Task: estimate the r2SCAN result for Pu(BH4)2 in R-3m.
Answer: vib. entropy (50 K) 18 J/(mol K), vib. entropy (100 K) 40 J/(mol K), vib. entropy (200 K) 85 J/(mol K), vib. entropy (298 K) 124 J/(mol K), vib. entropy (600 K) 223 J/(mol K) and vib. entropy (1000 K) 323 J/(mol K)

Q: What does PBEsol+DMFT give for LaTi2InC in P4/mmm (on the lattice of LaTi2AlC)?
A: The Sommerfeld constant is 21.145 mJ/(mol K²).

Q: What does PBEsol+DMFT give for Rh2AlGa in P21 (remark: doubtful: the average over energy may be far from the value at the Fermi level itself, and can even change the other way)?
A: The Sommerfeld constant is 1.424 mJ/(mol K²).

Q: What does r2SCAN give for CoMnFeS4 in P4122?
A: The E above hull is 60 meV/atom, the cohesive energy per atom is 4.14 eV atom⁻¹, the D(EF) is 0.55 per eV per atom, the unrenormalized Sommerfeld coefficient γ0 is 9.03 mJ/(mol K²) and the mass density is 4.14 g/cm3.

Q: What does r2SCAN give for Y3Sc7Rh4 in C2/m?
A: The E above hull is 83 meV/atom, the cohesive energy per atom is 5.00 eV atom⁻¹, the D(EF) is 0.78 per eV per atom, the unrenormalized Sommerfeld coefficient γ0 is 25.8 mJ/(mol K²) and the mass density is 5.28 g/cm3.

Task: estimate the r2SCAN with the coupling to phonons result for PtTe in R-3m.
Answer: γ (r2SCAN) 2.99 mJ/(mol K²)
When PtTe (R-3m) is measured, the Sommerfeld coefficient is 3 mJ/(mol K²) (from 0.63 to 2.3 K, from the heat capacity, on a single crystal).

Task: estimate the r2SCAN result for LaYCu3 in Cmcm.
Answer: E above hull 13 meV/atom, cohesive energy per atom 4.15 eV atom⁻¹, D(EF) 0.70 per eV per atom, unrenormalized Sommerfeld coefficient γ0 8.30 mJ/(mol K²) and mass density 6.60 g/cm3

Task: estimate the r2SCAN result for Ni2WCu in P4/mmm.
Answer: softest optical mode frequency at q = 0 (negative if unstable) 133.0 cm⁻¹, orientation-averaged linear thermal expansion coefficient αL(300 K) 9.314 ppm/K, average Grüneisen parameter at 300 K 1.899, Cp at 300 K 96.36 J/(mol K) and entropy S at T = 298.15 K 124.64 J/(mol K)

Task: estimate the r2SCAN+rVV10 result for BaAl4Se7 in Pc.
Answer: isochoric heat capacity CV at T = 50 K 104 J/(mol K), isochoric heat capacity CV at T = 100 K 176 J/(mol K), isochoric heat capacity CV at T = 200 K 246 J/(mol K), isochoric heat capacity CV at T = 298 K 271 J/(mol K), isochoric heat capacity CV at T = 600 K 292 J/(mol K) and isochoric heat capacity CV at T = 1000 K 296 J/(mol K)

Task: estimate the r2SCAN result for ScCo2CP in Cmcm.
Answer: E above hull 50 meV/atom, cohesive energy per atom 5.54 eV atom⁻¹, D(EF) 0.68 per eV per atom, unrenormalized Sommerfeld coefficient γ0 8.05 mJ/(mol K²) and mass density 5.92 g/cm3

Task: estimate the r2SCAN+rVV10 result for glassy C0.31N0.28Si0.24H0.17 (mass density 2.138 g cm⁻³) (remark: a learned potential made the glass).
Answer: lattice vibrational entropy at 300 K 1.120 k_B per atom and ZPE 151 meV/atom

Task: estimate the r2SCAN result for ScMgPdZn in F-43m.
Answer: E above hull 18 meV/atom, cohesive energy per atom 3.39 eV atom⁻¹, D(EF) 0.52 per eV per atom, unrenormalized Sommerfeld coefficient γ0 4.92 mJ/(mol K²) and mass density 5.82 g/cm3